Simulation summary

r2SCAN+rVV10 with HSE06 band edges predicts that R-3m LaCuO2(01-12) on R-3m RbSmSe2(11-20) (remark: 4f levels left out) has a valence band offset of the film with respect to the substrate of -0.99 eV and a conduction band offset of the film with respect to the substrate of 0.32 eV.
r2SCAN+rVV10 predicts that InBa<sub>2</sub>SbS<sub>5</sub> [Pnma] has a G of 18 GPa and a Young's modulus (Y) of 45.8 GPa.
DFT (r2SCAN) gives BiInO3 [R-3] a high-frequency edge of the phonon DOS of 578 cm-1, a maximum ω<sub>LO</sub>(Γ) of 578 cm-1, an average phonon frequency of 270 cm-1, a θ<sub>D</sub> (from mean phonon frequency) of 517 K, a largest phonon band gap of 0 cm-1 and a phonon zero-point energy E<sub>ZP</sub> of 50.1 meV per atom.
r2SCAN+rVV10 gives the (010) surface of Y2Ge3Cl [Cmcm] a surface formation energy of 0.40 J/m2.
r2SCAN+rVV10 with HSE06 band edges predicts that H in an interstitial position in BeZnTe<sub>2</sub> [Pmn2<sub>1</sub>] has a (+1/−1) level relative to the valence band maximum of 0.83 eV and a (+1/−1) level's depth below the conduction band minimum of 1.80 eV.
DFT (r2SCAN) predicts that a substitutional Ga atom complexed with a substitutional Bi atom in diamond cubic silicon [Fd-3m] has a lowest total energy found for defects 3.85 Å apart minus that of the nearest pair in the 0 charge state of 0.34 eV, a lowest total energy found for defects 4.52 Å apart minus that of the nearest pair in the 0 charge state of 0.35 eV and a lowest total energy found for defects 5.45 Å apart minus that of the nearest pair in the 0 charge state of 0.41 eV.
DFT (r2SCAN) gives Ni<sub>3</sub>SrGe<sub>2</sub> [P6<sub>3</sub>/mmc] a mean E<sub>vac</sub> for a set of vacancies of 1.41 eV.
DFT (LDA) predicts that Al2SeS [Cm] has a calculated minimum vertical band gap of 2.108 eV.
DFT-PBEsol predicts that GaAlCa<sub>2</sub>N<sub>2</sub> [I-4m2] (remark: doubtful) has a DOS within ~0.4 eV of E<sub>F</sub> of 0.166 states/eV per atom.
DFT (r2SCAN) predicts that calcium metatantalate [Fm-3m] has a volume of 13.5 Å^3/atom. In the lab, CaTa2O6 (Pnma) shows a volume of 12.41 Å³/atom (diffraction).
r2SCAN+rVV10 with HSE06 band edges gives YF<sub>3</sub>(010) on top of InAs(110) a valence band offset of the film with respect to the substrate of -5.89 eV and a conduction band offset of the film with respect to the substrate of 4.13 eV.
hybrid DFT (HSE06) gives SrCaGe [F-43m] a calculated minimum vertical band gap of 0.925 eV and a direction-averaged hole mass m<sub>h</sub> (harmonic mean) of 0.570 m_0.
r2SCAN+rVV10 gives PtP<sub>2</sub>O<sub>6</sub>F<sub>2</sub> [P-3] (absolute temperature 300 K) a median group velocity of heat-carrying phonons along the direction of lowest thermal conductivity of 1.1 km s⁻¹ and a median lifetime of the phonons responsible for heat conduction along the hardest heat-flow direction of 38 ps.
SOGGA predicts that Pt<sub>3</sub>V [Pm-3m] (remark: doubtful) has a net spin moment of 0.31 Bohr magnetons per atom. Experimentally, it has a saturation moment per atom of 0.0253 μB (Cu3Au type, atomically ordered).
r2SCAN+rVV10 gives Ag(110) on a Ta<sub>2</sub>Se<sub>3</sub>(10-1) substrate an interface separation energy of 0.882 J/m2, a minimum interfacial distance of 2.67 Å and a V<sub>CPD</sub> of -0.304 eV.
DFT (r2SCAN) predicts that Se at the As position in Ga<sub>2</sub>In<sub>2</sub>AsSb<sub>3</sub> [P3m1] (1/4 substitution) (remark: doubtful: the k-mesh, or the interpolation on it, may be too coarse) has an average distance from the impurity site to the 4 nearest atoms of 2.772 Å.
the study of doping limits (r2SCAN, against HSE06's band edges) predicts that GaZnAgS<sub>3</sub> [C222<sub>1</sub>] has a p-type dopability limit above the valence band edge of 0.42 eV, an E<sub>CBM</sub> − E<sub>pin</sub> for n-type doping of 0.74 eV and a lesser of the p-type doping limit above E<sub>V</sub> and the n-type doping limit below E<sub>C</sub> of 0.42 eV.
r2SCAN+rVV10 shifted to the HSE06 gap predicts that thallium tetrachlorozincate [P2<sub>1</sub>/m] has a long-wavelength index of refraction of 1.96, a high-frequency dielectric constant ε<sub>∞</sub> of 3.85, a real refractive index (589 nm) of 2.02, a static electronic birefringence of 0.062, a double refraction for 589 nm light of 0.068 and a V-number of 25.
DFT (r2SCAN) gives SnHfCd<sub>2</sub>O<sub>6</sub> [R3] ((0001) in-plane biaxial strain of -3%) a volume of 12.2 Å^3/atom.
r2SCAN shifted to the HSE06 gap gives plutonium(IV) selenite [P2<sub>1</sub>/c] an index of refraction at 589 nm almost perpendicular to the ab-plane of 2.05, a refractive index at 589 nm in a direction 3° from the a axis of 2.15 and a refractive index along the b axis at 589 nm of 2.15.
r2SCAN+rVV10 predicts that SnTi<sub>3</sub>O<sub>8</sub> [Cmmm] has a G of 112 GPa and a Young's modulus (Y) of 289 GPa.
r2SCAN+D3(BJ)-ATM predicts that GaBiF<sub>6</sub> [R-3] has a wavenumber of the lowest-lying optical phonon at the Brillouin zone centre (negative if imaginary) of 105.3 cm-1, an average ε<sub>∞</sub> of 2.594, an isotropically averaged refractive index n(λ → ∞) of 1.611 and a refractive index difference n<sub>e</sub> − n<sub>o</sub> of 0.020.
r2SCAN + spin-orbit coupling predicts that AlAgGeTe<sub>4</sub> [I-4] (remark: The undoped crystal's own electrons and holes change the coefficient by 10 μV/K or more up to 10¹⁸ per cm³ at 600 K and up to 10¹⁹ at 900 K, and the second set's often at heavier doping and lower temperature too. Those values hang on the gap, and on giving electrons and holes the same relaxation time. r2SCAN usually makes a gap too narrow. HSE06 gives these bands a gap of 0.88 eV) has a n<sub>i</sub>(300 K) of 4.2e+14 cm^-3, a n<sub>i</sub>(600 K) of 1.9e+17 cm^-3 and a n<sub>i</sub>(900 K) of 2.3e+18 cm^-3.
r2SCAN with HSE06 band edges gives Sb on Te's site in Na4MgTeO6 [C2] (in the growth that favours it most) (remark: further charges may be stable) a formation energy ΔE<sub>f</sub> with the Fermi level at the center of the bandgap of 0.32 eV.
DFT (r2SCAN) predicts that orthorhombic samarium orthoaluminate (remark: without LO-TO splitting) has an ω<sub>max</sub>(Γ) of 760 cm-1.
r2SCAN+rVV10 gives VAgTe<sub>4</sub> [C2/m] a total DOS at the Fermi energy calculated with SOC of 0.24 per eV per atom.
r2SCAN+rVV10 predicts that PtLa<sub>5</sub>Te<sub>2</sub> [Pbam] has an energy above the convex hull of 47 meV per atom, a crystal binding energy relative to isolated atoms of 5.25 eV per atom, a calculated density of 7.62 g cm⁻³ and a formation energy per atom including spin-orbit coupling of -1.208 eV per atom.
DD-RSH-CAM gives Te vacancy in Ba2CaTeO6 [Fm-3m] (remark: further charges may be stable) a (+3/+2) level relative to the valence band maximum of 1.72 eV, a (+3/+2) level's depth below the conduction band minimum of 5.17 eV, a (+2/0) level relative to the valence band maximum of 3.24 eV and a (+2/0) level's depth below the conduction band minimum of 3.65 eV.
TASK predicts that silver cyanide [R3m] has a direction-averaged hole mass m<sub>h</sub> (harmonic mean) of 1.456 m_0.
DFT (r2SCAN) gives BiBa<sub>2</sub>F<sub>8</sub> [Imm2] a barium electric field gradient (V<sub>zz</sub>) of -4.44 ×10²¹ V/m², a Ba quadrupolar asymmetry parameter η<sub>Q</sub> of 0.52, a size of the Ba NMR quadrupolar coupling C<sub>Q</sub> of 25.4 MHz, a frequency of the uppermost Ba NQR line of 13.2 MHz, a bismuth electric field gradient (V<sub>zz</sub>) of -15.2 ×10²¹ V/m² and a Bi quadrupolar asymmetry parameter η<sub>Q</sub> of 0.69.
r2SCAN+rVV10 predicts that Tl2PtCl6 [Fm-3m] has a closest Pt–Cl contact distance of 2.33 Å and a closest Tl–Cl contact distance of 3.43 Å.
r2SCAN+rVV10 with HSE06 band edges gives the 2D heterostructure WSTe/W<sub>0.5</sub>Mo<sub>0.5</sub>Se<sub>2</sub> (remark: this method failed a lab check: barrier for holes) a valence band offset of the bottom layer with respect to the top layer of -0.743 eV.